DFT results

trigonal As1 B2 La3 Rh9 (space group P-3m1, no. 164) | r²SCAN | ε′(633 nm) 3.9 | optical dielectric constant (imaginary part, 633 nm) 22
amorphous Si44H30C19O7 at 2.209 g/cm³ | r²SCAN+rVV10 (remark: a learned potential made the glass; this method failed its lab check; its conductivities tend to be low) | vibrational thermal conductivity at 600 K in the Allen–Feldman model 0.731 W/(m·K)
bixbyite indium oxide (space group Ia-3, no. 206), Be$_{In}$, 24d site (0.28, 0, 0.25) | r²SCAN with HSE06 band edges | unpaired-spin count for q = +3 0.00 | unpaired-spin count for q = +2 1 | unpaired-spin count for q = +1 0.00 | unpaired-spin count for q = 0 1 | unpaired-spin count for q = -1 0.00
monoclinic lanthanum diarsenide (space group P2$_1$/c, no. 14) | r²SCAN+rVV10 | enthalpy of formation -1.25 eV atom⁻¹
orthorhombic La5 Rh1 Sb2 (space group Pnma, no. 62) | r²SCAN+rVV10 | shortest La–Rh bond length 2.87 Å | shortest La–Sb bond length 3.29 Å
monoclinic Co6 Fe1 Pt1 (space group C2/m, no. 12) | r²SCAN | Fe-3d N(E$_F$) per eV per Fe atom 0.60 | Co-3d N(E$_F$) per eV per Co atom 0.78 | Pt-5d N(E$_F$) per eV per Pt atom 0.39
monoclinic praseodymium titanate | r²SCAN | C44 50.5 GPa | C55 81.6 GPa | C66 124 GPa | C15 1.0 GPa | C25 1.0 GPa | C35 0.0 GPa
orthorhombic Li2 Se3 Sn1 (space group Imm2, no. 44) | PBEsol | lowest q = 0 optical phonon frequency ν$_{opt}$ (minus sign if imaginary) 40.89 cm-1
tetragonal lanthanum vanadate (space group I4$_1$/a, no. 88) | r²SCAN | V quadrupolar coupling constant C$_Q$ (absolute value) 4.45 MHz | highest zero-field quadrupole resonance frequency of the V nuclei 0.954 MHz | electric field gradient V$_{zz}$ at O 2.67 ×10²¹ V/m² | oxygen electric field gradient (EFG) asymmetry parameter 0.48 | O quadrupolar coupling constant C$_Q$ (absolute value) 1.65 MHz | highest zero-field quadrupole resonance frequency of the O nuclei 0.476 MHz
orthorhombic aluminum tetraoxycarbide (space group Cmc2$_1$, no. 36), (010) face | r²SCAN | VBM depth below vacuum 5.47 eV
rhombohedral Cl6 Mg1 Mn1 Rb2 (space group R-3m, no. 166) | HSE06 | calculated minimum direct band gap 5.30 eV
YMnRhSi2 (space group I-4m2) | r²SCAN | Y-4d N(E$_F$) per eV per Y atom 0.40 | Mn-3d N(E$_F$) per eV per Mn atom 0.43 | Rh-4d N(E$_F$) per eV per Rh atom 0.37 | Si-3p N(E$_F$) per eV per Si atom 0.18
monoclinic Ga2 Mn3 O8 (space group C2/m, no. 12), temp. 600 K | r²SCAN+U | Λ$_{median}$ of heat-carrying phonons 27 nm | median v$_g$ of heat-carrying phonons 3.7 km/s | median phonon scattering time for heat-carrying modes 5.8 ps
fluorite calcium fluoride, +1.5% (110) biaxial strain | LDA | mean atomic volume 13.1 Å³ per atom [experiment: unstrained CaF2 (Fm-3m): volume = 13.59 Å³/atom (diffraction)]
orthorhombic B4 Ir3 Ru2 Y2 (space group Fmmm, no. 69) | r²SCAN | Y-4d N(E$_F$) per eV per Y atom 0.41 | Ru-4d N(E$_F$) per eV per Ru atom 1.25 | Ir-5d N(E$_F$) per eV per Ir atom 0.36 | B-2p N(E$_F$) per eV per B atom 0.25
Cs2MgIBr3 (space group Immm), at 1.5 GPa | MGGAC | strong-absorption edge at α = 10 × 10⁴ cm⁻¹ 6.359 eV | R at 589 nm 7.328 % | n(589 nm) 1.742 | extinction coefficient at 589 nm 0.000 | n(193 nm) 2.309 | extinction coefficient at 193 nm 0.177
cubic double perovskite barium magnesium tungstate, F$_{O}$ | r²SCAN with HSE06 band edges (remark: further charges may be stable) | unpaired-spin count for q = +1 0.00 | unpaired-spin count for q = 0 1
triclinic C$_{10}$H$_5$F$_3$N$_4$S (space group P-1, no. 2) | HSE06 | calculated electronic band gap 3.18 eV
PtIn2 on AlGaN2(000-1) | r²SCAN with HSE06 band edges (remark: this method failed its lab check) | Φ$_{Bn}$ 2.91 eV | Φ$_{Bp}$ 1.27 eV
Al17As15S48 (space group Cm), no spin | optB86b-vdW | D$_{calc}$ 3.01 g cm⁻³
orthorhombic Ag5 Rh1 Y6 (space group Cmmm, no. 65) | r²SCAN | shear elastic modulus 28.2 GPa | Young's modulus (Y) 75.5 GPa | Poisson's ratio σ 0.34 | D$_{calc}$ 7.03 g cm⁻³ | modulus of hydrostatic compression 77.4 GPa | universal elastic anisotropy (A$_U$) 0.10
K3Cl2I (space group P-3m1), (11-20) surface, 9.2 Å film | LDA | conduction band minimum below the vacuum level 2.06 eV
hexagonal molybdenum mononitride (space group P6$_3$/mmc, no. 194), +1% [0001] uniaxial strain | vdW-DF3-opt1 | calculated electronic band gap 0.00 eV [experiment: unstrained MoN (hexagonal, ordered, P63mc): band gap = 0 eV (a metal, no gap)]
InAl3P4 (space group P-43m), interstitial P | r²SCAN with HSE06 band edges (remark: further charges may be stable) | spectral width of the emission at T = 300 K (h⁺ capture, initial q = -1) 0.29 eV
rhombohedral Hg2 Pb1 S4 Zn1 (space group R3m, no. 160) | SCAN+rVV10 (remark: doubtful: it includes the strain energy of another functional's geometry) | enthalpy of formation -0.38 eV atom⁻¹
trigonal C1 La2 (space group P-3m1, no. 164), at the lattice parameters of Y$_2$C | PBEsol | resistivity–mean free path product in the basal plane 24.85 10⁻¹⁶ Ω m² | ρ$_{0λ}$ along c 18.55 10⁻¹⁶ Ω m²
orthorhombic Cu3 Rb1 S5 Y2 (space group Cmcm, no. 63) | r²SCAN | mean atomic volume 20.6 Å³ per atom
orthorhombic Al1 Ca3 P3 (space group Pnma, no. 62), P$_{Al}$, under the most favorable growth conditions for the defect | r²SCAN with HSE06 band edges | formation energy (charge +2, Fermi level at VBM) 0.57 eV | formation energy (charge +1, Fermi level at VBM) 1.09 eV | formation energy (charge 0, Fermi level at VBM) 1.82 eV | formation energy (charge -1, Fermi level at VBM) 3.18 eV | formation energy (charge -2, Fermi level at VBM) 4.58 eV
tetragonal Cu2 Li1 Se4 V1 (space group P-42m, no. 111) | r²SCAN | calculated electronic band gap 0.75 eV
orthorhombic Al2 Ga1 In1 P4 (space group Pmm2, no. 25) | HSE06 | InGa$_3$P$_4$–InAl$_3$P$_4$ mixing energy (Pmm2 endmembers as reference) 0.147 meV/atom
orthorhombic Ag4 Ba4 Si2 Te9 (space group Pbam, no. 55) | r²SCAN+rVV10 | hole effective mass along c 0.31 m_e | b-axis hole effective mass 0.33 m_e | hole effective mass along the a axis 0.40 m_e
monoclinic Na1 Se2 Tl3 (space group C2/m, no. 12) | r²SCAN+rVV10 | enthalpy of formation -0.60 eV atom⁻¹